First-principles data

With r2SCAN+rVV10, we obtain for amorphous 33.3Y₂O₃–38.7SiO₂–28ZrO₂ (mol%) (remark: a learned potential made the glass) a density ρ of 4.56 g/cm3.
Calculations on TaRh₅Al₄ [No. 123] with r2SCAN yield a reflectivity for light of wavelength 450 nm of 46 %, a reflectivity for light of wavelength 550 nm of 50 %, a reflectivity for light of wavelength 633 nm of 56 % and a reflectivity for light of wavelength 650 nm of 58 %.
Calculations on HgIr₂O₆ [No. 12] with r2SCAN yield a m_e* of 1.80 m₀.
With r2SCAN, we obtain for RbCr5Se8 [C2/m] (at 300 K) a third-order force as a percentage of the second-order force for classical thermal displacements of 17, a percentage contribution of four-phonon processes to the scattering of heat-carrying phonons of 16 and a tunnelling contribution as a percentage of thermal conductivity of 7.
With r2SCAN, we obtain for Nb₂IrGa₃ [No. 194] a calculated bandgap energy of 0.00 eV.
With r2SCAN+rVV10, we obtain for delafossite AgInO2 [R-3m] a volume per atom of 14.6 A^3/atom. When AgInO2 (R-3m) is measured, the volume is 14.63 Å³/atom (diffraction).
Calculations on Cd2SnO4 [Pbam] (+2.4% shear strain between [001] and [010]) with CHGNet 0.3.0+D3(BJ) (machine-learned potential) yield an elastic strain energy of 0.932 meV/atom and a shear stress of 0.917 GPa.
Calculations on ytterbium(II) iodide [No. 62] with DD-r2SCANH (remark: 4f levels left out) yield a calculated bandgap energy of 5.06 eV.
Calculations on BeO(112̄0) deposited on SiO₂(101) (I4̄2d) with r2SCAN+rVV10 yield a d_min (film–substrate) of 1.52 Å.
Calculations on HfV₃Al₂C₂ [No. 156] with rev-vdW-DF2 yield a volume per atom of 13.1 A^3/atom.
With r2SCAN+rVV10, we obtain for CaLa2MgO [P4/mmm] a magnitude of the La quadrupole coupling constant of 54.9 MHz, a maximum lanthanum nuclear quadrupole resonance (NQR) frequency of 11.6 MHz, a Mg-site V_zz of 0.49 ×10²¹ V/m², a Mg quadrupolar asymmetry parameter η_Q of 0.00, a magnitude of the Mg quadrupole coupling constant of 2.38 MHz and a maximum magnesium nuclear quadrupole resonance (NQR) frequency of 0.713 MHz.
Calculations on Sr8PtN4 [R-3m] with HSE06 yield a calculated bandgap energy of 0.00 eV.
With r2SCAN, we obtain for Sc₂Pt₂Zn [No. 127] a CIE L* of 78, a colour parameter a* of 1, a colour coordinate b* of 4 and a chroma C* of 4.
Calculations on Rb₃Dy₃HfSe₈ [No. 166] with r2SCAN+rVV10 yield a minimum hafnium–selenium bond distance d_min of 2.71 Å, a minimum dysprosium–selenium bond distance d_min of 2.84 Å and a minimum rubidium–selenium bond distance d_min of 3.39 Å.
With r2SCAN, we obtain for Mg₂Ru₂Ga [No. 127] an unscreened Drude plasma frequency ħω_p of 3.28 eV, a lowest unscreened intraband plasma energy over electric-field directions of 2.82 eV, a lowest bulk plasmon energy of 14.47 eV, a plasmonic figure of merit −ε′/ε″ at 633 nm of 0.03, a total solar absorptance of an opaque surface of 45 % and a VLT (10 nm film) of 27 %.
With r2SCAN+U+rVV10, we obtain for CsFeI₃ [No. 15] a maximum integrated spin magnetization within an atomic sphere of 3.63 μ_B and an E(best non-AM order) − E(best AM order) of -1.3 meV per magnetic atom.
Calculations on Ga₃Ge [No. 123] with r2SCAN yield an average partial charge on gallium by Bader partitioning of 0.06 e and an average partial charge on germanium by Bader partitioning of -0.17 e.
With r2SCAN, we obtain for La₂Ir₂Si₂C [No. 12] a mean ε2 over 800–2500 nm (interband only, no Drude term) of 20.
Calculations on tricobalt tellurate [No. 15] with r2SCAN+U yield a hole effective mass perpendicular to the bc plane of 7.0 m₀, a b-axis hole effective mass of 10 m₀ and a c-axis hole mass m_h,c of 27 m₀.
With r2SCAN+rVV10, we obtain for Pm-3m YPt3(111) on I41md NbP(101), fit 2 a work of interfacial separation of 3.32 J/m^2, a d_min (film–substrate) of 2.25 Å and a CPD of -0.110 eV.
With LDA, we obtain for Ba₂ZrTiN₄ [No. 99] (biaxially strained by +1.2% in the (001) plane) a calculated minimum direct energy gap of 0.657 eV.
Calculations on the calcium molybdate(010) surface [No. 12] with r2SCAN yield a surface energy of 0.37 J/m^2.
Calculations on the Pu₃Si₂(100) surface [No. 14] (terminated by Si over Pu) with r2SCAN yield a scalar surface stress ½ Tr f (positive if tensile) of 0.7 N/m.
Calculations on ZrPd₃Zn₂ [No. 164] with r2SCAN yield an interband ε_2 at 3 eV of 11 and an interband ε_2 at 5 eV of 8.0.